Simulation summary

| Crystal | Space group | Case | Theory | Remark | Result | experiment |
|---|---|---|---|---|---|---|
| ordered In0.8Al0.2As0.8Sb0.2 | R3m, #160 | - | GGA-PBEsol | - | lowest optical phonon at the zone centre (negative if imaginary) 30.19 cm⁻¹ | - |
| ordered Sr0.5Ca0.5TiO3 | Cmcm, #63 | - | r2SCAN meta-GGA | - | mean electron effective mass 0.78 m_e | - |
| HgZnTe (Hg content 88.6%) | F-43m, #216 | randomly substituted solid solution | r2SCAN+rVV10 | - | mean nearest neighbour distances (Hg–Te) 2.82 Å; mean nearest neighbour distances (Zn–Te) 2.65 Å | - |
| C12H8CoN10 | C2/m | - | r2SCAN+rVV10 | - | electrons per atom (filled shells, Co 3d) 7.4; band centre from the valence band top (filled shells, Co 3d) -1.50 eV; electrons per atom (filled shells, C 2p) 2.3; band centre from the valence band top (filled shells, C 2p) -6.06 eV; electrons per atom (filled shells, N 2p) 3.2; band centre from the valence band top (filled shells, N 2p) -5.01 eV | - |
| PtY4 | I4/m, #87 | - | r2SCAN meta-GGA | - | largest spin moment within a sphere 0.13 μB | - |
| Al2PdV | P4/mmm, #123 | - | r2SCAN meta-GGA | - | absorption of a small sphere in water (400 to 700 nm) 13 μm²/μm³; absorption of a small sphere in water (700 to 1350 nm) 3.6 μm²/μm³ | - |
| V5Pd | Cmmm | at 3 GPa | HSE06 hybrid DFT | - | lowest optical phonon at the zone centre (negative if imaginary) 154.1 cm⁻¹ | - |
| HfSi3O8 | C2/m | - | GGA-PBEsol | - | lowest optical phonon at the zone centre (negative if imaginary) -32.24 cm⁻¹ | - |
| KNOF2 | Pnma | - | r2SCAN meta-GGA | - | static dielectric constant 5.7 | - |
| Al2Ir2Co2MnHf | P-4m2, #115 | - | r2SCAN meta-GGA | - | net magnetic moment 0.63 μB/atom | - |
| Zn2Pd13 | P-1, #2 | - | r2SCAN meta-GGA | - | states at the Fermi level 1.15 per eV per atom | - |
| ordered MoSe0.5Te1.5 | Pm, #6 | +1.5% uniaxial strain parallel to [100] | r2SCAN+D3(BJ) | - | lattice constant a 6.393 Å; lattice constant b 3.387 Å; lattice constant c 6.916 Å; density 7.250 g/cm³; mean distance to the nearest neighbour 2.641 Å; shortest distance from Se to its first shell of neighbours 2.496 Å | - |
| ThTeF2 | Pmmn, #59 | -2.4% uniaxial strain parallel to [001] | GGA-PBEsol | - | volume 18.8 Å³/atom | - |
| Y2SiCl2 | P-3m1, #164 | - | r2SCAN+rVV10 | - | energy above hull 0.0 meV/atom; cohesive energy 5.09 eV/atom; density 3.53 g/cm³ | - |
| ZrO2–AuMo interface | - | - | r2SCAN meta-GGA | a learned potential made the glass | work function of the parted electrode 4.476 eV; unrelaxed work of separation 1.353 J/m² | - |
| TiAg3Y3Se8 | R-3m, #166 | - | HSE06 hybrid DFT | - | calculated least direct gap 1.38 eV; calculated band gap with spin-orbit coupling 1.26 eV; calculated least direct gap with spin-orbit coupling 1.26 eV | - |
| BaZn2P2 | Fmmm | - | r2SCAN meta-GGA | - | volume 20.5 Å³/atom | BaZn2P2 (I4/mmm): volume 21.37 Å³/atom (diffraction) |
| SnHgCuNaSe4 | I-4, #82 | under biaxial strain of -2.4% in the (110) plane | GGA-PBEsol | - | lowest optical phonon at the zone centre (negative if imaginary) 24.48 cm⁻¹ | - |
| InYb2 | Pnma, #62 | - | r2SCAN meta-GGA | - | volume 29.1 Å³/atom | - |
| CrSrKBr6 | P-31c, #163 | - | HSE06 hybrid DFT | - | calculated band gap 3.25 eV | - |
| ordered Sc3Ga0.5Al0.5 | P-6m2, #187 | - | GGA-PBEsol | - | formation energy -0.31 eV/atom | - |
| PuSc3Na4S8 | R-3m, #166 | - | HSE06 hybrid DFT | - | calculated band gap 1.87 eV | - |
| ordered ZnTe0.5Se0.5 | R3m, #160 | - | r2SCAN+rVV10 shifted to the HSE06 gap | - | refractive index at 589 nm (across c) 2.80; refractive index at 589 nm (along c) 2.92 | - |
| Ni2Te3O8 | C2/c | at 600 K | r2SCAN+U | - | lattice thermal conductivity 2.0 W/(m K); isotopically pure lattice thermal conductivity 2.0 W/(m K); lattice thermal conductivity in 100 nm grains 1.7 W/(m K); lattice thermal diffusivity 0.74 mm²/s; isochoric heat capacity 2.71 MJ/(m³ K); heat capacity weighted anharmonic linewidth percent of frequency 5.0 | - |
| GdY2PtAu2In3 | Amm2 | - | r2SCAN meta-GGA | - | states at the Fermi level per eV per atom of its element (In 5p) 0.38 | - |
| AlRh3Sc2 | Cmmm, #65 | - | r2SCAN meta-GGA | - | bulk modulus 167 GPa | - |
| PbCs2GeO4 | Pmmn, #59 | - | r2SCAN+SOC | - | valence spin splitting 0.00 meV; valence spin splitting coefficient α 0.00 eV Å; conduction spin splitting 0.00 meV; conduction spin splitting coefficient α 0.00 eV Å | - |
| Zn2SrAs2 | P-3m1, #164 | As_i, growth conditions most conducive to defect formation | r2SCAN with HSE06 band edges | further charges may be stable | formation energy with Fermi level in mid gap 3.15 eV | - |
| Dy3Mg8 | R-3m | - | r2SCAN+rVV10, with independent particles | - | film's extinction coefficient k at 365 nm 2.91; film's refractive index n at 365 nm 1.60 | - |
| potassium calcium fluorocarbonate (KCa(CO3)F) | P-6m2, #187 | - | r2SCAN meta-GGA | - | rms displacement along one axis at 0 K (K) 0.060 Å; rms displacement along one axis at 0 K (Ca) 0.049 Å; rms displacement along one axis at 0 K (C) 0.054 Å; rms displacement along one axis at 0 K (O) 0.068 Å; rms displacement along one axis at 0 K (F) 0.077 Å | - |
| rock-salt gallium(III) nitride | - | hole carriers | HSE06+SOC | - | Seebeck coefficient at 900 K (doping 1e+18 per cm³) 858 μV/K; Seebeck coefficient at 900 K (doping 1e+19 per cm³) 660 μV/K; Seebeck coefficient at 900 K (doping 1e+20 per cm³) 462 μV/K; Seebeck coefficient at 900 K (doping 1e+21 per cm³) 266 μV/K | - |
| RuFeTi2 | Fm-3m, #225 | - | r2SCAN meta-GGA | - | shear modulus 114 GPa; Young's modulus 290 GPa; Poisson ratio 0.28; density 7.71 g/cm³; hydrostatic bulk modulus 216 GPa; universal anisotropy index 0.38 | - |